With r²SCAN, we obtain for Be2(BO3)F (R-3c) (remark: without LO-TO splitting) a maximum zone-center phonon frequency (no LO-TO splitting) of 1314 cm^-1.

With r²SCAN, we obtain for Hg₂GeTe₄ (I4̄2m) (remark: without LO-TO splitting) a maximum zone-center phonon frequency (no LO-TO splitting) of 224 cm^-1.

Calculations on Hf₇TiO₁₆ (P1) with r²SCAN (remark: without LO-TO splitting) yield a maximum zone-center phonon frequency (no LO-TO splitting) of 752 cm^-1.

Calculations on V₃Fe (Pm3̄n) with r²SCAN (remark: without LO-TO splitting) yield a maximum zone-center phonon frequency (no LO-TO splitting) of 369 cm^-1.

When unstrained Ca2CuO3 (Immm) is measured, the highest zone-centre phonon is 670 cm⁻¹ (powder, FTIR transmission). With PET-OMat-S (machine-learned potential), we obtain for dicalcium cuprate (Immm) (-3% [100] uniaxial strain, lateral dimensions fixed) (remark: without LO-TO splitting) a maximum zone-center phonon frequency (no LO-TO splitting) of 629 cm^-1.

With DFT-LDA, we obtain for InAlPBi (P4̄m2) (remark: without LO-TO splitting) a maximum zone-center phonon frequency (no LO-TO splitting) of 360 cm^-1.

With SevenNet-l3i5 (machine-learned potential), we obtain for K2PI5 (I4mm) (remark: without LO-TO splitting) a maximum zone-center phonon frequency (no LO-TO splitting) of 327 cm^-1.

Calculations on Al₂BiAs (I4̄2d) with r2SCAN+rVV10 (remark: without LO-TO splitting) yield a maximum zone-center phonon frequency (no LO-TO splitting) of 360 cm^-1.

Calculations on SbI₃Br₂Cl₆ (P1̄) with HSE06+D3(BJ) (remark: without LO-TO splitting) yield a maximum zone-center phonon frequency (no LO-TO splitting) of 370 cm^-1.

Calculations on HgZn₃S₃Se (R3m) with B3LYP (remark: without LO-TO splitting) yield a maximum zone-center phonon frequency (no LO-TO splitting) of 321 cm^-1.

With MACE-MPA-0 (machine-learned potential), we obtain for TiMnIrZn (F-43m) (remark: without LO-TO splitting) a maximum zone-center phonon frequency (no LO-TO splitting) of 222 cm^-1.

Calculations on MgZnPb₂As₄ (I4̄) with PBEsol+D3(BJ) (remark: without LO-TO splitting) yield a maximum zone-center phonon frequency (no LO-TO splitting) of 326 cm^-1.

With SevenNet-0 (machine-learned potential), we obtain for MgZrPdAg (F4̄3m) (remark: without LO-TO splitting) a maximum zone-center phonon frequency (no LO-TO splitting) of 232 cm^-1.

With r²SCAN, we obtain for AlBiO₄ (P3₁21) (remark: without LO-TO splitting) a maximum zone-center phonon frequency (no LO-TO splitting) of 856 cm^-1.

Calculations on CuPt4 (I4/m) (+1.6% biaxial strain in the (001) plane, other dimensions held) with GGA-PBEsol (remark: without LO-TO splitting) yield a maximum zone-center phonon frequency (no LO-TO splitting) of 172 cm^-1.

With HSE, we obtain for V₄Cr (R3̄m) (remark: without LO-TO splitting) a maximum zone-center phonon frequency (no LO-TO splitting) of 289 cm^-1.